First-principles data

According to vdW-DF2, an isolated sheet of Nb4GeSe8 (space group C2/m) (2 layers) has a density of states within about 0.2 eV of the Fermi level of 0.592 states/eV per atom.

According to r²SCAN, Sc2CO (space group C2/c) has a volume of 11.9 Å³ per atom.

According to r²SCAN+rVV10, melt-quenched amorphous B45C37H18 (2.397 g/cm3) (remark: a learned potential made the glass; the glass is under strong stress) has a pressure of 10.8 GPa.

According to PBE0, the aluminum-indium pair (AlSn–InSn) in tetragonal rutile SnO2 has a binding energy (positive if they attract) (Al_Sn(0) + In_Sn(0) → Al_Sn–In_Sn(0)) of 0.61 eV, a binding energy (positive if they attract) (Al_Sn(0) + In_Sn(-1) → Al_Sn–In_Sn(-1)) of 0.35 eV and a binding energy (positive if they attract) (Al_Sn(-1) + In_Sn(-1) → Al_Sn–In_Sn(-2)) of -0.33 eV.

At the TASK level, Sn6CuAu3Ni2 (space group P-31c) shows a density of states within about 0.4 eV of the Fermi level of 0.357 states/eV per atom.

According to r²SCAN+rVV10, C14H10O4S2 (space group C2/c) has a hole mass (along [10−1]) of 1.6 m_e and a hole mass (along b) of 2.0 m_e.

At the r²SCAN+rVV10 level, La6Si2BiTe3 (space group C2/m) shows an interband ε2 (3 eV) of 9.5 and an interband ε2 (5 eV) of 9.2.

At the r²SCAN level, β-LaSc3(BO3)4 (space group R32) shows a quadrupole coupling size (Sc) of 8.71 MHz and a highest NQR line (Sc) of 1.86 MHz.

At the GW (G₀W₀@r²SCAN) level, BiYO3 (space group R3c) shows a calculated least direct gap of 4.93 eV, a quasiparticle weight at valence top of 0.76, a quasiparticle weight at conduction bottom of 0.82, a calculated band gap with spin-orbit coupling of 4.21 eV and a calculated least direct gap with spin-orbit coupling of 4.40 eV. In the lab, BiYO3 (defective fluorite-type cubic, Fm-3m) shows a smallest direct gap of 3.6 eV (film, spectroscopic ellipsometry and optical transmission).

At the r²SCAN level, AlInMgO4 (space group R3m) (+3% uniaxial strain along [0001]) shows a lattice constant a of 3.253 Å, a lattice constant c of 25.86 Å, a density of 4.838 g/cm³, a mean distance to the nearest neighbour of 1.957 Å, a shortest distance from Al to its first shell of neighbours of 1.878 Å and a longest distance from Al to its first shell of neighbours of 1.892 Å.

According to r²SCAN, ordered AlP0.25As0.5Sb0.25 (space group Pmm2) has a lowest optical phonon at the zone centre (negative if imaginary) of 75.97 cm⁻¹, a mean lattice thermal conductivity at 300 K of 37.07 W/(m K) and a mean lattice thermal conductivity at 300 K with a single isotope of each element of 37.51 W/(m K).

At the r²SCAN level, ordered Ba1.5Sr0.5SiO4 (space group P-3m1) shows a shear modulus of 41.7 GPa, a Young's modulus of 107 GPa, a Poisson ratio of 0.28, a density of 5.06 g/cm³, a hydrostatic bulk modulus of 81.6 GPa and a universal anisotropy index of 0.81.